DFT (r2SCAN) gives perovskite SrIrO3 (Pnma) a formation energy of -1.8 eV per atom.

r2SCAN+rVV10 gives P-31c Ti6O(0001) on P63/mmc MoSe2(0001) (remark: this method failed a lab check: work of separation) a work of separation of 1.71 J/m².

r2SCAN+rVV10 predicts that Hg2InCl (Cmcm) has a unscreened plasma energy of free electrons of 3.15 eV, a least unscreened plasma energy over polarisations of 0.99 eV, a lowest plasmon of 1.10 eV, a width of clear window above plasmon of 0.41 eV, a sunlight absorbed by an opaque piece of 53 % and a daylight through a 10 nm film of 16 %.

r2SCAN shifted to the HSE06 gap gives alpha-LiSiON an onset of direct absorption at 1 per μm of 7.72 eV, a theoretical onset above band gap of 0.58 eV, an onset of direct absorption at 10 per μm of 8.14 eV, a direct absorption at 589 nm of 0.00 per μm and an efficiency of an ideal solar cell 0.5 μm thick by direct absorption of 0.0 %.

Experiment gives Ca (Fm-3m) a volume of 43.34 Å³/atom (diffraction). DFT (r2SCAN) gives hcp calcium metal a volume of 44 Å³ per atom.

DFT (r2SCAN) predicts that Er3Pd7P4 (C2/m) has a bulk modulus of 148 GPa.

r2SCAN+rVV10 shifted to the HSE06 gap gives K3Er2SbTe6 (C2/m) a refractive index at 589 nm (perpendicular to the ab plane) of 2.89, a refractive index at 589 nm (along b) of 3.45 and a refractive index at 589 nm (along a) of 3.45.

r2SCAN+rVV10 shifted to the HSE06 gap gives Hf2TeSe3 (P-3m1) a theoretical onset above band gap of 0.21 eV, an onset of direct absorption at 10 per μm of 1.77 eV, a direct absorption at 589 nm of 35 per μm and an efficiency of an ideal solar cell 0.5 μm thick by direct absorption of 13.9 %.

DFT (r2SCAN) predicts that Zn3Al2Te6 (R3) has a volume of 30 Å³ per atom.

DFT (r2SCAN) predicts that FeSb2O6 (P312) has a density of 6.428 g/cm³ and a mean distance to the nearest neighbour of 2.014 Å.

HSE06+D3 predicts that InSiTe3 (P-31m) has a theoretical band gap of 0.8 eV.

r2SCAN+rVV10 predicts that strontium hydride iodide (P4/nmm) (T = 300 K) has a lattice thermal conductivity within one 100 nm grain (a) of 2.4 W/(m K), a lattice thermal conductivity within one 100 nm grain (b) of 2.4 W/(m K) and a lattice thermal conductivity within one 100 nm grain (c) of 1.4 W/(m K).